Simulation summary

F7 Li1 O3 V3 [P1] / r²SCAN+U / magnetisation: 0.070 T
Ag1 Pd4 Pt1 [Fddd] / DFT (r2SCAN) / magnetisation: 0.19 T / spin polarisation at Fermi level: -52 %
Rb3Y3PuO8 [R-3m] / DFT (r2SCAN) / magnetisation: 0.17 T
Ni1 Pd2 Pt2 [I4/mmm] / DFT (r2SCAN) / magnetisation: 0.37 T / spin polarisation at Fermi level: -45 %
Mn5 Sb4 [P-6m2] / DFT (r2SCAN) / magnetisation: 1.14 T / spin polarisation at Fermi level: -30 %
Br8 Na1 V3 [R-3m] / r²SCAN+U+rVV10 / magnetisation: 0.30 T / spin polarisation at Fermi level: 100 %
Cu1 Fe2 Pt9 [P4/mmm] / DFT (r2SCAN) / magnetisation: 0.62 T / spin polarisation at Fermi level: -1 %
Au2 Hf1 Zn1 [P4/mmm] / DFT (r2SCAN) / magnetisation: 0.11 T / spin polarisation at Fermi level: 21 %
Ag1 O5 P1 Pu1 [C2/c] / r²SCAN+U / magnetisation: 0.39 T
Co2 Fe8 Ga1 [C2/m] / DFT (r2SCAN) / magnetisation: 2.24 T / spin polarisation at Fermi level: -32 %
Ge1 Pd1 Si1 Y2 [C2/m] / DFT (r2SCAN) / magnetisation: 0.065 T / spin polarisation at Fermi level: 25 %
Mg3 Mn2 O14 Si4 [C2/c] / r²SCAN+U / magnetisation: 0.36 T
CsPt4O8 [R-3m] / DFT (r2SCAN) / magnetisation: 0.048 T / spin polarisation at Fermi level: 100 %
As7 Co12 Y2 [P-6] / DFT (r2SCAN) / magnetisation: 0.40 T / spin polarisation at Fermi level: 68 %; vs measured: As7 Co12 Y2 (P63/m): saturation moment per atom 0.18 μB (powder, 1.8 K, SQUID magnetometry at 7 T)
Ni2Ir [Cmcm] / DFT (r2SCAN) / magnetisation: 0.64 T / spin polarisation at Fermi level: -37 %
Cu5 Sc4 Ti1 [P4/mmm] / DFT (r2SCAN) / magnetisation: 0.085 T / spin polarisation at Fermi level: 7 %
N1 Sc2 Si2 Y2 [I4/mmm] / DFT (r2SCAN) / magnetisation: 0.073 T / spin polarisation at Fermi level: 62 %
ordered Hf0.0625Zr0.875Ti0.0625 [Amm2] / DFT (r2SCAN) / magnetisation: 0.031 T / spin polarisation at Fermi level: 3 %
Fe3 O4 [Imma] / r²SCAN+U / magnetisation: 0.61 T / lead of parallel spins over the best other order: -179 meV per magnetic atom; vs measured: Fe3 O4 (Fd-3m): saturation magnetisation 0.603 T (bulk value)
Fe13 Ir3 [P4/mmm] / DFT (r2SCAN) / magnetisation: 2.27 T / spin polarisation at Fermi level: -19 %
Fe1 Pt2 Zr1 [P4/mmm] / DFT (r2SCAN) / magnetisation: 0.38 T / spin polarisation at Fermi level: -54 %
La3PtSi2 [Pnma] / DFT (r2SCAN) / magnetisation: 0.062 T / spin polarisation at Fermi level: 47 %
O2 Te1 U2 [I4/mmm] / DFT (r2SCAN) / magnetisation: 0.68 T / spin polarisation at Fermi level: 100 %
Na1 O6 Sr2 W1 [P21/c] / DFT (r2SCAN) / magnetisation: 0.084 T / spin polarisation at Fermi level: -100 %